cubic BaSnO3 [Pm-3m]
functional: HSE06
computed least direct gap: 2.95 eV
experiment: smallest direct gap = 3.1 eV (cubic perovskite, single crystal, optical transmission)

cubic Mg1 Pt1 [P213]
functional: r2SCAN
volume: 16.1 Å³/atom

monoclinic Ge1 Si3 Sn2 [Cm]
functional: PBEsol
lattice constant a: 21.32 Å
lattice constant b: 4.127 Å
lattice constant c: 7.166 Å
density: 4.403 g/cm³
mean distance to the nearest neighbour: 2.457 Å
β of the conventional cell: 109.4 °

TiBr3 [P-1], sheet, 2 layers
functional: PBE+D3(BJ)
cleavage energy: 0.26 J/m2

Fe2O(CO3)2 [P-1]
functional: PBE
volume: 15.8 Å³/atom

Ga1 In1 S2, sheet, two layers, turned 180°, S over Ga
functional: PET-OMAD-S+D3(BJ) (machine-learned potential)
binding energy of the two layers: 0.434 J/m²

Gd3PbN [Pm-3m]
functional: r2SCAN
net moment: 0.00 μB/atom

rhombohedral Ag2 Ba1 Bi2 Li2 [R-3m]
functional: r²SCAN+rVV10
volume: 25.3 Å³/atom

monoclinic As2 P1 Si3 [P2/m]
functional: r2SCAN
volume: 27.7 Å³/atom

CdI2-type PdTe2, +1.6% biaxial strain in the (0001) plane
functional: r2SCAN
volume: 25.4 Å³/atom
experiment: unstrained PdTe2 (P-3m1): volume = 23.90 Å³/atom (113 K, diffraction)

La2Al3I12Br3 [R-3c]
functional: r2SCAN
net moment: 0.00 μB/atom

trigonal Co5 Fe4 Ge3 [P3m1]
functional: r2SCAN
density: 8.86 g/cm³
energy above competing phases: 6 meV/atom
cohesive energy: 4.67 eV/atom
states at Fermi level: 0.19 per eV per atom

tetragonal Al2 Mg1 Te4 [I-42m]
functional: r²SCAN+rVV10
remark: without LO-TO splitting
top optical phonon: 361 cm-1

hexagonal La1 O3 Sc1 [P-6m2]
functional: PET-OMat-S (machine-learned potential)
lowest optical phonon at the zone centre (negative if imaginary): 88.79 cm⁻¹
mean lattice thermal conductivity at 300 K: 7.931 W/(m K)
lattice thermal conductivity across the c axis at 300 K: 7.291 W/(m K)
lattice thermal conductivity along the c axis at 300 K: 9.210 W/(m K)
mean lattice thermal conductivity at 300 K with a single isotope of each element: 7.933 W/(m K)

Bi2Te3, sheet, two layers, turned 180°, Te over Te
functional: r²SCAN+rVV10
binding energy of the two layers: 0.157 J/m²

1T-HfSe2 [P-3m1], sheet, 3 layers
functional: CHGNet 0.3.0+D3(BJ) (machine-learned potential)
cleavage energy: 0.46 J/m2

orthorhombic Lu2 Ni1 Pd1 [Pmma]
functional: PBEsol
energy of formation: -0.67 eV/atom

tetragonal H2 Ti2 Zn1 [I4/mmm]
functional: rev-vdW-DF2
computed band gap: 0.00 eV

double perovskite La2FeCrO6 [P21/c]
functional: r2SCAN
energy of formation: -2.98 eV/atom

orthorhombic N4 Si3 [Pbam]
functional: r2SCAN
volume: 11.0 Å³/atom
experiment: N4 Si3 (P63/m): volume = 10.39 Å³/atom (200 K, diffraction)

gamma-MoC [P-6m2]
functional: PBEsol
density of states within about 0.2 eV of the Fermi level: 0.212 states/eV per atom
mean Fermi velocity: 5.664 10⁵ m/s
shear modulus (Hill average): 258.6 GPa
Young's modulus (Hill average): 630.2 GPa
elastic constant C11: 658.0 GPa
elastic constant C12: 224.5 GPa

rhombohedral Li3 O8 Rh4 [R-3m]
functional: r2SCAN
energy of formation: -1.29 eV/atom

rhombohedral Al3 O6 Sc1 [R3], substitutional Cd on the Sc site, 1 in 4
functional: PBEsol
net spin moment of the cell: 0.999 μB
largest spin moment on one atom: 0.108 μB

CsSnIBr2 [P4/mbm]
functional: r²SCAN+rVV10
density: 4.46 g/cm³
energy above competing phases: 7 meV/atom
cohesive energy: 2.99 eV/atom